Computed values

[r²SCAN+D4] Ta2O4(TeO3) in C2: V/N = 13.2 A^3/atom
[DFT-PBEsol] BaHgO2 in R-3m: lattice constant a = 4.114 Å, c-axis lattice parameter = 19.27 Å, volumetric mass density = 6.526 g/cm3, nearest-neighbor distance averaged over all atoms = 2.140 Å [measured: a = 4.099, c = 19.355 Å (powder, diffraction)]
[DFT (r2SCAN)] neptunium palladium silicide (NpPd2Si2) in I4/mmm: volumetric mass density = 9.65 g/cm3, ΔE vs. competing phases = -67 meV per atom, cohesive energy (E_coh) = 5.22 eV/atom, density of states at the Fermi level = 0.56 per eV per atom
[GFN1-xTB (tight binding)] rock-salt TiC, ε_[111] = -1.5%, uniaxial: V/N = 9.7 A^3/atom [measured: unstrained TiC (Fm-3m): volume 10.13 Å³/atom (diffraction)]
[DFT (r2SCAN)] Ti2VC3 in I4/mmm: calculated energy gap = 0.00 eV
[HSEsol] příbramite (CuSbSe2) in Pnma: calculated energy gap = 0.85 eV [measured: band gap 1.09 eV (approximate value)]
[DFT (r2SCAN)] HfMn6Sn6 in P6/mmm: ΔHf = -0.10 eV/atom
[DFT-PBEsol] rutile VO2, (100) surface plane, film thickness 11.4 Å (remark: doubtful): D(E) averaged from about 0.2 eV below to about 0.2 eV above EF = 0.670 states/eV per atom